Computed values

r2SCAN with HSE06 band edges gives lithium on the strontium site in Li₂SrGeS₄ [I4̄2m] (in the growth that favours it most) a ΔEf(q = +1) with the Fermi energy at the VBM of 1.24 eV, a ΔEf(q = 0) with the Fermi energy at the VBM of 1.51 eV and a ΔEf(q = -1) with the Fermi energy at the VBM of 1.98 eV.
r²SCAN gives BaMgO₂ [P4/nmm] a V/N of 15 Å³ per atom.
r²SCAN predicts that Ti₄GaSn [C2/m] has a second-order elastic constant C46 of 4.5 GPa.
HSE06 gives C₈H₈Cl₂CuN₄O₈ [C2/c] a largest sphere-integrated Cu moment magnitude of 0.72 μB.
HSE06 gives gamma-TeO₂ (+2% uniaxial strain along [001], other dimensions held) (remark: doubtful: a control may not isolate what it is meant to, or may not be quite as described) a calculated minimum direct energy gap of 4.632 eV. In the lab, unstrained TeO2 (alpha-TeO2 (paratellurite), P41212) shows a smallest direct gap of 3.79 eV (powder, diffuse reflectance spectroscopy).
r²SCAN predicts that Sc₄Pd₂ZnAl [R3̄m] has a V/N of 18 Å³ per atom.
r2SCAN+U gives LiSrWF₈ [I4̄] a band-gap shift per unit pressure of 3.9 meV/GPa, a calculated bandgap volume deformation potential αV of -0.20 eV, a calculated volume deformation potential of the minimum direct band gap of -0.20 eV, a logarithmic volume derivative of the magnetic moment of 0.03 and a bulk modulus of elasticity of 52.1 GPa.
r²SCAN predicts that TiTaV₂Ge₂ [P4mm] has a total DOS at the Fermi energy calculated with SOC of 0.42 per eV per atom.
r²SCAN predicts that half-Heusler TaFeSb [F4̄3m] has a ρ_calc of 11.52 g/cm³, an energy above the convex hull of competing phases of -55 meV/atom and an energy of cohesion of 5.24 eV atom⁻¹.
r2SCAN+rVV10 gives Mo₂Ni₄Al₃Ga₃ [I4/mmm] a density of states within about 0.4 eV of the Fermi energy of 0.456 states/eV per atom.
r2SCAN+rVV10 gives Ba₂MgBiSb [Cmc2₁] an average electron effective mass of 0.37 m_0.
MACE-MPA-0 (machine-learned potential) gives Mo₂Ni₃Au₃ [Pmmn] a GH of 55.65 GPa, an E_Hill of 153.2 GPa, a ν (Hill average) of 0.376, an aggregate compressional wave velocity VP of 4.564 km s⁻¹, a polycrystalline transverse sound velocity of 2.032 km s⁻¹ and a Debye temperature from elastic wave velocities of 278.2 K.
SevenNet-l3i5 (machine-learned potential) predicts that CrIr₂Ni₉ [P4/mmm] (on the lattice of CrFe2Ni9) has a single-crystal elastic constant C44 of 138.2 GPa, a ν (Hill average) of 0.340, an aggregate compressional wave velocity VP of 5.826 km s⁻¹, a polycrystalline transverse sound velocity of 2.867 km s⁻¹ and a Debye temperature from elastic wave velocities of 429.8 K.
r²SCAN gives RbNdP₄O₁₂ [C2/c] a phonon free energy Fph(50 K) of 93 meV/atom, a phonon free energy Fph(100 K) of 91 meV/atom, a phonon free energy Fph(200 K) of 82 meV/atom, a phonon free energy Fph(298 K) of 66 meV/atom, a phonon free energy Fph(600 K) of -13 meV/atom and a phonon free energy Fph(1000 K) of -169 meV/atom.
r2SCAN + spin-orbit coupling gives electron carriers in GeAsS [Pnna] a S (600 K, doping 1e+18 cm⁻³) of -652 μV/K, a S (600 K, doping 1e+19 cm⁻³) of -455 μV/K, a S (600 K, doping 1e+20 cm⁻³) of -264 μV/K and a S (600 K, doping 1e+21 cm⁻³) of -102 μV/K.
HSE06 predicts that the nitrogen–oxygen complex (N(S)–O(S)) in 2H-WS₂ [P6₃/mmc] (remark: N_S–O_S(0) has its parts in two layers) has a (0/−1) defect level above the top of the valence band of 0.10 eV and a (0/−1) defect level below the bottom of the conduction band of 1.40 eV.
r2SCAN+rVV10 predicts that Ba₂AlBiSb [Pmmn] has a V/N of 38 Å³ per atom.
r2SCAN+rVV10 with HSE06 band edges gives Im-3m W(110) on I-42d CuAlS2(101) (remark: this method failed a lab check: a barrier's change between two metals on one substrate) a Schottky barrier height for electrons of 1.51 eV and a Schottky barrier height for holes of 1.62 eV.
r²SCAN predicts that MnPd₆Ga₂ [C2/m] has a ρλ figure of merit along the worst transport axis of 15.7 ×10⁻¹⁶ Ω m².
GW (G₀W₀@r2SCAN) gives MgMnP₂O₇ [C2] a calculated band gap of 7.3 eV.
r²SCAN gives Ti₂FeAl₃ [P6₃/mmc] an electric field gradient Vzz at Al of -1.51 ×10²¹ V/m², an aluminum electric field gradient (EFG) asymmetry parameter of 0.46, an Al NQCC (absolute value) of 5.36 MHz and a highest zero-field quadrupole resonance frequency of the Al nuclei of 1.55 MHz.
r²SCAN predicts that LaRu2Al10 [Cmcm] has a shear modulus G of 79.9 GPa, an elastic modulus of 196 GPa, a Poisson's ratio ν of 0.23, a ρ_calc of 4.72 g/cm³, a bulk modulus of elasticity of 119 GPa and a universal anisotropy index A^U of 0.12.
r2SCAN + spin-orbit coupling predicts that electron carriers in LiBaPO₄ [P31c] has a S (900 K, doping 1e+18 cm⁻³) of -567 μV/K, a S (900 K, doping 1e+19 cm⁻³) of -370 μV/K and a S (900 K, doping 1e+20 cm⁻³) of -183 μV/K.
HSE06 predicts that BaTiV2O8 [P-3m1] has a wavenumber of the lowest-lying optical phonon at the Brillouin zone centre (negative if imaginary) of 38.53 cm^-1.
r²SCAN predicts that CsCuBe₂F₈ [R3̄] has a magnetic moment of 0.2 μ_B/atom.
r²SCAN gives Pd₂ZnSi₂ [C2/m] a CIELAB lightness of 79, an a* of 1, a b* coordinate in CIELAB colour space of 4 and a C* value in CIELAB color space of 4.
r²SCAN gives Nb6Mo3Fe [P21/m] an average Nb Bader charge of 0.43 e, an average Mo Bader charge of -0.62 e and an average Fe Bader charge of -0.71 e.
r²SCAN predicts that Cu₂InAlSe₂S₂ [P1] has a largest electro-optic tensor element rij of 4.01 pm/V, a largest product of the cubed refractive index and the Pockels coefficient of 87.3 pm/V and a max. EO figure of merit n³r/εr (εr parallel to the field) of 8.47 pm/V.
r2SCAN + spin-orbit coupling predicts that electron carriers in Zn₂SnSiN₄ [I4̄] has a S (600 K, doping 1e+18 cm⁻³) of -388 μV/K, a S (600 K, doping 1e+19 cm⁻³) of -199 μV/K and a S (600 K, doping 1e+20 cm⁻³) of -66 μV/K.
HSE06 gives Mg₂Rh₃O₈ [C2/m] a calculated Eg^dir of 0.81 eV.
r2SCAN+rVV10 gives GaAlSb₂ [I4̄2d] a convex hull distance ΔE_hull of 3 meV/atom, an energy of cohesion of 3.31 eV atom⁻¹, a ρ_calc of 4.90 g/cm³ and an energy of formation including the spin-orbit interaction of -0.217 eV atom⁻¹.
r2SCAN+rVV10 gives DyBiBr₆ [C2] a minimum Dy–Br interatomic distance of 2.79 angstrom and a minimum Bi–Br interatomic distance of 2.86 angstrom.